DFT results

1. CuInSeS in No. 160: r²SCAN (remark: metallic, and in good metals electrons carry most of the heat) bulk over shear modulus 3.12, longitudinal sound speed 4.19 km/s, transverse sound speed 1.99 km/s, mean sound speed 2.24 km/s, Debye temperature 234 K, minimum lattice thermal conductivity 0.56 W/(m K)
2. Ni5CoS8 in No. 216: r²SCAN (remark: metallic, and in good metals electrons carry most of the heat) bulk over shear modulus 1.87, longitudinal sound speed 5.76 km/s, transverse sound speed 3.22 km/s, mean sound speed 3.58 km/s, Debye temperature 431 K, minimum lattice thermal conductivity 1.1 W/(m K)
3. Mg2Pd3O8 in No. 12: r²SCAN bulk over shear modulus 2.62, longitudinal sound speed 6.08 km/s, transverse sound speed 3.06 km/s, mean sound speed 3.43 km/s, Debye temperature 455 K, minimum lattice thermal conductivity 1.3 W/(m K)
4. ScInS3 in No. 11: r2SCAN+rVV10 bulk over shear modulus 2.20, longitudinal sound speed 3.84 km/s, transverse sound speed 2.04 km/s, mean sound speed 2.28 km/s, Debye temperature 234 K, minimum lattice thermal conductivity 0.52 W/(m K)
5. Ag2TeSe2 in C2/m: r2SCAN+rVV10 (remark: metallic, and in good metals electrons carry most of the heat) bulk over shear modulus 5.90, longitudinal sound speed 3.29 km/s, transverse sound speed 1.22 km/s, mean sound speed 1.39 km/s, Debye temperature 144 K, minimum lattice thermal conductivity 0.38 W/(m K)
6. RuGa2 in No. 70: r²SCAN bulk over shear modulus 1.79, longitudinal sound speed 5.74 km/s, transverse sound speed 3.25 km/s, mean sound speed 3.61 km/s, Debye temperature 446 K, minimum lattice thermal conductivity 1.2 W/(m K) [experiment: Debye temperature = 450 K (orthorhombic TiSi2 type, ceramic, from elastic constants, ultrasonic pulse echo)]